{"formula": "hexagonal RbMgBr₃", "sg": "P6₃/mmc", "xc": "r²SCAN", "electronic permittivity": 2.93}
{"formula": "2H-YCuO₂", "xc": "HSE", "electronic permittivity": 4.08, "lowest optical vibration at Γ [cm⁻¹]": 41, "highest vibration at Γ, with the longitudinal shift [cm⁻¹]": 728}
{"formula": "orthorhombic magnesium metasilicate (MgSiO₃)", "sg": "Pbcn", "xc": "r²SCAN", "electronic permittivity": 2.68, "lowest optical vibration [cm⁻¹]": 78, "highest vibration at Γ, with the longitudinal shift [cm⁻¹]": 1158, "polar coupling factor 1/ε∞ − 1/ε0": 0.222, "expt.": "MgSiO3 (Pbca): electronic permittivity = 2.69 (along b, 60 K, polarised infrared reflectance)"}
{"formula": "monoclinic In₂O₂(C₄O₄)", "sg": "C2/m", "xc": "r²SCAN", "electronic permittivity": 3.81}
{"formula": "trigonal MoP₃S₂", "sg": "P-3m1", "xc": "r²SCAN", "electronic permittivity": 10.94}
{"formula": "YZnAsO", "sg": "P4/nmm", "xc": "r²SCAN", "electronic permittivity": 8.83}
{"formula": "tetragonal LuPaO₄", "sg": "P4/mmm", "xc": "r²SCAN", "electronic permittivity": 5.08, "lowest optical vibration at Γ [cm⁻¹]": 113, "highest vibration at Γ, with the longitudinal shift [cm⁻¹]": 638}
{"formula": "orthorhombic CsLiHfTe₃", "sg": "Cmcm", "xc": "r²SCAN", "electronic permittivity": 8.25, "lowest optical vibration [cm⁻¹]": 25, "highest vibration at Γ, with the longitudinal shift [cm⁻¹]": 389, "largest principal refractive index": 3.26, "largest principal Born charge of Hf [e]": 8.44}
{"formula": "orthorhombic arsenic dioxide (AsO₂)", "sg": "Pnma", "xc": "HSE", "electronic permittivity": 3.12, "lowest optical vibration at Γ [cm⁻¹]": 27, "highest vibration at Γ, with the longitudinal shift [cm⁻¹]": 992}
{"formula": "TlTaBr5Cl3", "sg": "P1", "xc": "r²SCAN", "electronic permittivity": 4.42}
{"formula": "cubic KBaCoH₆", "sg": "F-43m", "xc": "r²SCAN", "electronic permittivity": 3.36, "lowest optical vibration at Γ [cm⁻¹]": 123, "highest vibration at Γ, with the longitudinal shift [cm⁻¹]": 1777}
{"formula": "monoclinic OsSbTe", "sg": "P2₁/c", "xc": "r²SCAN", "electronic permittivity": 17.30}
{"formula": "KTiF5", "sg": "P4/m", "xc": "r²SCAN", "electronic permittivity": 2.13, "lowest optical vibration at Γ [cm⁻¹]": 40, "highest vibration at Γ, with the longitudinal shift [cm⁻¹]": 737, "lowest polar vibration [cm⁻¹]": 97, "static birefringence": 1.06}
{"formula": "monoclinic Cs₂ZrSnTe₄", "sg": "C2/c", "xc": "r²SCAN", "electronic permittivity": 6.76}
{"formula": "monoclinic K₂AgAs₃Se₆", "sg": "P2₁/c", "xc": "r²SCAN", "electronic permittivity": 6.62}
{"formula": "orthorhombic aluminum oxide hydroxide (AlO(OH))", "sg": "Pmn2₁", "xc": "r²SCAN", "electronic permittivity": 3.01, "lowest optical vibration at Γ [cm⁻¹]": 286, "highest vibration at Γ, with the longitudinal shift [cm⁻¹]": 2934, "mean frequency of the polar vibrations [cm⁻¹]": 447}